Y$_{3}$Rh$_{5}$Ga$_{2}$ (space group P4/mbm) / DFT-r2SCAN / mean Bader basin volume (Y): 14.6 Å³ / mean Bader basin volume (Rh): 21.9 Å³ / mean Bader basin volume (Ga): 12.4 Å³
C (space group Fd$\bar{3}$m) / GFN1-xTB (tight binding) / volume: 6 Å³ per atom [measured: volume = 5.67 Å³/atom (323 K, diffraction)]
HfTi$_{3}$Si$_{2}$C$_{6}$ (space group P3m1), uniaxial [11$\bar{2}$0] strain of +0.8% / DFT-PBEsol (remark: doubtful) / mean electron effective mass: 0.75 electron masses
Nb$_{7}$B$_{4}$C$_{4}$ (space group Immm) / DFT-r2SCAN / mean interband ε2 from 800 to 2500 nm: 31